formula & space group & case & functional & calculated band gap [eV] & observed \\
\hline
W₂NaO₂Br₆ & Immm, #71 & - & optB86b-vdW & 0.00 & - \\
tetragonal stannous oxide & - & sheet, 3 layers & r²SCAN+rVV10 & 0.78 & SnO (P4/nmm): optical gap = 4.2 eV (nanostructure, 1 layer, electron energy-loss onset) \\
Ga₃Te₂Se & C2/m, #12 & - & HSE & 1.83 & Ga3Te2Se (alloy, C2/m): band gap = 1.78 eV (nanostructure, room-temperature photoluminescence) \\
IrSrBa₂O₆ & Fm3̄m, #225 & - & r²SCAN & 0.61 & - \\
FeOHCl & Cmc2₁, #36 & - & r²SCAN & 1.15 & - \\
ZrI₂ (zirconium diiodide) & P6₃/mmc, #194 & - & HSE06+D3 & 0.70 & ZrI2 (α (β-MoTe2 type), P21/m): band gap = 0.1 eV (approximate, electrical) \\
BaPH & R3m & - & HSE & 1.50 & - \\
SnN₂H₄ & Cmc2₁, #36 & - & HSE & 1.02 & - \\
3R-silver indium oxide & - & at 4 GPa & GGA-PBEsol & 0.35 & AgInO2 (3-layer polytype, R-3m) at ambient pressure: band gap = 2.1 eV (powder, diffuse reflectance) \\
wurtzite zinc telluride & - & at 1.5 GPa & PBEsol+D3(BJ)+SOC & 1.07 & ZnTe (P63mc): band gap = 2.3 eV (nanostructure, micro-photoluminescence of single nanowires at room temperature) \\
PtS₆Cl₂ & P2₁/c, #14 & - & HSE & 2.82 & - \\
ScTiN2 & R-3m & - & r²SCAN & 0.00 & - \\